DFT results

Task: estimate the GW (G0W0@HSE06) result for tetragonal ordered Sr₀.₅Ca₀.₅O in I4₁/amd.
Answer: calculated band gap 5.97 eV

Q: What does DFT-PBEsol give for tetragonal LuLiO₂ in I4₁/amd (+1.5% equibiaxial strain in (110), other strain components zero)?
A: The calculated band gap is 3.78 eV.

Task: estimate the hybrid DFT (HSE06) result for rhombohedral In₈Ba₄Ge₁₅ in R3.
Answer: calculated band gap 0.89 eV

Q: What does hybrid DFT (HSE06) give for monoclinic UY₂Li₂S₆ in C2/m?
A: The calculated band gap is 2.73 eV.

Task: estimate the rVV10 result for trigonal PtNiO₄ in P3̄m1.
Answer: calculated band gap 0.22 eV

Task: estimate the hybrid DFT (HSE06) result for orthorhombic TcPbO₃ in Imma.
Answer: calculated band gap 2.49 eV

Task: estimate the hybrid DFT (HSE06) result for monoclinic Cu₂CeK₂S₄ in C2/m.
Answer: calculated band gap 1.30 eV

Q: What does DFT (r2SCAN) give for RuZn4 in I4/m?
A: The calculated band gap is 0.00 eV.

Task: estimate the PBE0 result for trigonal Bi₂Sb₄SeTe₈ in P3m1 (sheared by +2.25% between the [11̄00] and [112̄0] axes).
Answer: calculated band gap 0.96 eV

Task: estimate the CAM-B3LYP result for Li2CdSi in F-43m.
Answer: calculated band gap 2.65 eV

Task: estimate the hybrid DFT (HSE06) result for La2O2Te in P-3m1.
Answer: calculated band gap 2.02 eV

Q: What does HISS give for Ru2Si in P-62m?
A: The calculated band gap is 0.00 eV.

Task: estimate the SG4 result for tetragonal CuNiV₂ in P4/mmm.
Answer: calculated band gap 0.00 eV

Q: What does hybrid DFT (HSE06) give for cubic Sr₂N in Fd3̄m?
A: The calculated band gap is 0.00 eV.

Q: What does hybrid DFT (HSE06) give for orthorhombic PbCo₂La₂Ge₃Si₂ in Ima2?
A: The calculated band gap is 0.00 eV.

Task: estimate the vdW-DF-cx result for MgMnNi4Au2N2 in I4/mmm (remark: not the ground state).
Answer: calculated band gap 0.00 eV

Task: estimate the r2SCAN+rVV10 result for ZnFeSe2 in P-4m2 (remark: not the ground state).
Answer: calculated band gap 0.00 eV

Q: What does hybrid DFT (HSE06) give for trigonal ordered Al₀.₇₅Ga₀.₂₅N in P3m1?
A: The calculated band gap is 4.72 eV.
Measurements on Al0.75Ga0.25N (alloy, wurtzite, P63mc) find a band gap of 5.25 eV (film, 300 K, deep-UV photoluminescence).

Q: What does hybrid DFT (HSE06) give for orthorhombic CsN₃H₈ in C222₁?
A: The calculated band gap is 3.61 eV.

Task: estimate the hybrid DFT (HSE06) result for orthorhombic Zn₃CdS₂Se₂ in Amm2 (cell parameters taken from MgZn₃S₂Se₂).
Answer: calculated band gap 2.34 eV

Q: What does HSE12 give for orthorhombic AlGa₂P₂As in Imm2 (biaxially strained by +3% in the (010) plane)?
A: The calculated band gap is 2.24 eV.

Q: What does hybrid DFT (HSE06) give for tetragonal Cu₂BaF₈ in I422?
A: The calculated band gap is 4.07 eV.

Q: What does hybrid DFT (HSE06) give for monoclinic CrMnK₂N₄ in C2?
A: The calculated band gap is 0.00 eV.

Q: What does HSE06+D3 give for monoclinic WMo₃S₄Se₄ in Pm?
A: The calculated band gap is 1.50 eV.